When monoclinic Ti6Ga2Ge4C3 [No. 15] is calculated with r2SCAN, the density is 5.73 g/cc, the formation energy with respect to competing phases is 56 meV atom⁻¹, the energy of cohesion is 5.47 eV atom⁻¹ and the N(E_F) is 0.42 per eV per atom.

We ran r2SCAN on monoclinic Y6GaS5 [No. 12] and found that its density of electronic states at ε_F is 0.33 per eV per atom.

We ran r2SCAN on Y3Mg2Ir3Zn [Amm2] and found that its average Bader charge of Y is 1.66 e, its average Bader charge of Mg is 1.48 e, its average Bader charge of Ir is -2.64 e and its average Bader charge of Zn is -0.02 e.

We ran r2SCAN on orthorhombic Pd2Te [No. 62] and found that its shear modulus is 17.4 GPa, its Young's modulus E is 49.5 GPa, its ν is 0.43, its density is 9.89 g/cc, its B is 107 GPa and its A^U is 7.3.

We ran r2SCAN on hexagonal TaRuCo [No. 194] (uniaxial strain ∥ [0001]: -1.5%) and found that its lowest Γ-point phonon frequency excluding acoustic modes (imaginary reported as negative) is 91.68 cm^-1.

When a neutral vacancy on the cesium sublattice in orthorhombic Cs2Li2ZrSe4 [No. 21] (36-atom host supercell, chemical potentials taken from the elemental phases) is calculated with GAM (remark: doubtful: it includes the strain energy of another functional's geometry), the E_form is 2.77 eV.

We ran r2SCAN+D3(BJ) on triclinic C12H10Cl2HgN2O4 [No. 2] (biaxially strained by -1.5% in the (001) plane) and found that its calculated band gap is 2.46 eV.

We ran r2SCAN on hexagonal NiSn [No. 194] and found that its lowest Γ-point phonon frequency excluding acoustic modes (imaginary reported as negative) is 135.3 cm^-1.

We ran r2SCAN on ZrNiAl-type LaPdSn and found that its plasma frequency is 2.1 eV, its root-mean-square Fermi velocity is 0.41 ×10⁶ m/s, its Allen–Dynes logarithmically averaged phonon energy is 10 meV, its ħω̄_2 is 12 meV, its product λ⟨ω²⟩ of electron-phonon coupling strength and mean-square phonon energy is 22 meV² and its energy below which phonons contribute 50% of the EPC constant λ is 11 meV.

When B2 NiGa [No. 221] is calculated with r2SCAN, the room-temperature resistivity is 10.0 uOhm cm.

We ran r2SCAN on monoclinic CuBSe2 [No. 12] and found that its single-crystal elastic constant C44 is 11.0 GPa, its single-crystal elastic constant C55 is 33.0 GPa, its single-crystal elastic constant C66 is 25.4 GPa, its single-crystal elastic constant C15 is -17.6 GPa, its single-crystal elastic constant C25 is -11.6 GPa and its single-crystal elastic constant C35 is -11.9 GPa.

We ran r2SCAN+rVV10 on monoclinic K2ReI4Cl2 [No. 12] and found that its magnitude of the spin contribution to the rhenium magnetic moment in the presence of SOC is 1.76 Bohr magnetons.

We ran HSE06 on tetragonal AgAl2AsSe2 [No. 119] and found that its calculated band gap is 1.89 eV.

When hexagonal CeBr3 [No. 176] is calculated with r2SCAN+U and HSE06, the total (electronic + ionic) dielectric constant is 10.5.

When SrAuSn [Pnma] is calculated with r2SCAN, the density of electronic states at ε_F is 0.29 per eV per atom.

We ran PBEsol on tetragonal FeRh3Ni3 [No. 107] (cell parameters taken from FeCo3Ni3) and found that its magnetic moment per atom is 0.41 μB/atom.

When ErCuSb2 [P4/nmm] is calculated with r2SCAN, the CIELAB lightness L* is 75, the CIE 1976 a* coordinate is 1, the CIELAB b* is 0.00 and the C*_ab is 1.

When tetragonal Cu2ZnAlS4 [No. 121] is calculated with r2SCAN, the barycentre of the filled part of the S 3p band referenced to the Fermi energy is -3.55 eV.

We ran r2SCAN on CrGe [Amm2] and found that its ħω_p is 1.85 eV, its √⟨v_F²⟩ is 1.89 ×10⁵ m/s, its electrical resistivity times electron MFP is 33.8 ×10⁻¹⁶ Ω m², its ħω_p,min is 1.31 eV, its maximum Drude plasma frequency is 2.12 eV and its best-axis ρλ is 27.3 ×10⁻¹⁶ Ω m².

We ran r2SCAN+SOC on orthorhombic Pt5Ga3 [No. 55] and found that its volume is 14.8 Å³/atom. Experimentally, Pt5Ga3 (Cmmm) has a volume of 14.74 Å³/atom (diffraction).

When a vacancy on the selenium sublattice in monoclinic AsSe2 [No. 12] (4i site, fractional coordinates 0.47, 0, 0.17, growth regime where this defect forms most readily) is calculated with r2SCAN+rVV10 with HSE06 band edges (remark: further charges may be stable; By its imaginary polar vibration the perfect crystal would distort at 0 K, and these numbers are for the undistorted form), the E_form (E_F at midgap) is 0.04 eV.

When NbRuCu [P63/mmc] is calculated with HSE06 (remark: without LO-TO splitting), the ω_max(Γ) is 265 cm^-1.

We ran r2SCAN+U, at the ground state's structure on monoclinic LiSrGaN2 [No. 12] and found that its estimated energy of the trivalent cerium 5d state below the bottom of the conduction band is 0.39 eV.

When tetragonal NpNi2Si2 [No. 139] (biaxially strained by +0.75% in the (110) plane) is calculated with PBEsol, the magnetic moment per atom is 0.00 μB/atom.

When C14H12Br2N8O4Pd [P-1] is calculated with r2SCAN+rVV10, the average Bader charge of Pd is 0.74 e, the average Bader charge of C is 0.94 e, the average Bader charge of O is -1.21 e, the average Bader charge of N is -1.28 e, the average Bader charge of H is 0.18 e and the average Bader charge of Br is -0.49 e.

When monoclinic Ba6As3Se [No. 14] is calculated with r2SCAN+rVV10, the formation energy from the elements is -1.40 eV atom⁻¹.

When tetragonal Hf2Ga [No. 140] is calculated with r2SCAN, the average interband contribution to Im(ε) in the 800–2500 nm range is 25.

We ran r2SCAN+U+rVV10 on TlNiInCl6 [P312] and found that its magnetic moment per atom is 0.00 μB/atom.

When CsCeTeCl2 [Cmcm] is calculated with r2SCAN+rVV10, the average electron effective mass is 0.60 mₑ.

We ran r2SCAN on tetragonal TaMoIr2 [No. 123] and found that its 5d-projected local density of states at the Fermi level per eV per tantalum atom is 0.54, its 4d-projected local density of states at the Fermi level per eV per molybdenum atom is 1.10 and its 5d-projected local density of states at the Fermi level per eV per iridium atom is 0.44.

We ran r2SCAN on triclinic MgCd2S2Se [No. 1] and found that its volume is 20.4 Å³/atom.

When CaSn [Cmcm] is calculated with PBEsol with spin–orbit coupling, the superconducting gap Δ is 0.032 meV, the London penetration depth λ_L is 76 nm, the coherence length in the superconducting state is 2000 nm, the Sommerfeld constant γ including the electron-phonon factor (1 + λ) is 3.8 mJ/(K² mol of formula units), the electronic density of states N(E_F) for both spin directions is 0.58 per eV per atom and the plasma frequency is 3.1 eV.